formula; space group; system; theory; result; observed
LaUO2Cl2; P4mm; temperature: 600 K; r2SCAN+U; "phonon thermal conductivity (κ_ph) 1.8 W/m-K; k_L (no isotope scattering) 1.8 W/m-K; lattice thermal conductivity at a grain size of 100 nm 1.6 W/m-K; phononic thermal diffusivity 0.86 mm²/s; volumetric heat capacity at constant volume 2.09 MJ/(m³ K); specific-heat-weighted anharmonic phonon linewidth in percent of frequency 6.0"; -
FeNi2; Pnma; -; r²SCAN; "net magnetization 1.58 T; DOS spin polarization at E_F -52 %"; FeNi2 (alloy, Fm-3m): saturation moment per atom 1.444 μB (2 K, SQUID)
CaMn6P4; P-6m2; -; r²SCAN; "net magnetization 0.030 T; DOS spin polarization at E_F 22 %"; -
MnZrS4; P2/m; -; r2SCAN+rVV10; "fractional change in magnetic moment per fractional change in volume 0.26; bulk modulus 29.3 GPa"; -
Zn3TeSe2; Imm2; -; HSE06; "calculated smallest direct gap 2.06 eV; calculated band gap including spin-orbit coupling 1.90 eV"; -
Y2ScIn3Te6; C2/m; -; HSE06 + spin-orbit coupling; "Seebeck coefficient S of the undoped material at room temperature -1 μV K⁻¹; Seebeck coefficient S of the undoped material at 600 K 10 μV K⁻¹; Seebeck coefficient S of the undoped material at 900 K 19 μV K⁻¹"; -
RbAuCl2; P6_3/mmc; -; HSE06; calculated bandgap 4.99 eV; -
C4H9P7; P2_1/m; -; HSE06+D3(BJ); formation enthalpy 0.23 eV atom⁻¹; -
CuAlCOCl4; P-1; -; r2SCAN+rVV10; "elastic constant C44 6.8 GPa; elastic constant C55 2.1 GPa; elastic constant C66 3.6 GPa; elastic constant C14 -1.2 GPa; elastic constant C15 0.5 GPa; elastic constant C16 -0.3 GPa"; -
In2AlCrO6; R3; temperature: 300 K; r2SCAN+U; "a-axis lattice thermal conductivity 13 W/m-K; phonon thermal conductivity along b 13 W/m-K; lattice thermal conductivity κ_l in the c direction 13 W/m-K"; -
Ba6P2NBr3; C2/m; -; r2SCAN+rVV10; calculated bandgap 1.41 eV; -
C5H8LiNO4; P1; -; r2SCAN+rVV10; "elastic constant C45 0.0 GPa; elastic constant C46 -1.3 GPa; elastic constant C56 0.7 GPa"; -
BaCdTiSe4; P4/nbm; -; r²SCAN; "wavenumber of the lowest-lying optical phonon at the Brillouin zone centre (negative if imaginary) 29.83 cm-1; one-third of the trace of the high-frequency dielectric tensor 5.231; orientationally averaged refractive index in the long-wavelength limit 2.287; birefringence (n_e − n_o) 0.095"; -
KNaIrCl6; P-31c; -; r2SCAN+rVV10; cell volume per atom 27.3 Å³ per atom; -
C13H15NO2; P-1; -; r2SCAN+rVV10; "B/G 2.29; longitudinal elastic wave velocity (v_l) 3.96 km/s; shear wave velocity 2.08 km/s; Debye-averaged speed of sound 2.33 km/s; θ_D 339 K; minimum lattice contribution to the thermal conductivity 1.1 W/m-K"; -
KHg2PdF8; P-1; -; r²SCAN; "E_hull 59 meV atom⁻¹; E_coh per atom 2.88 eV atom⁻¹; theoretical density 6.24 g/cm3; formation energy with SOC -1.795 eV atom⁻¹"; -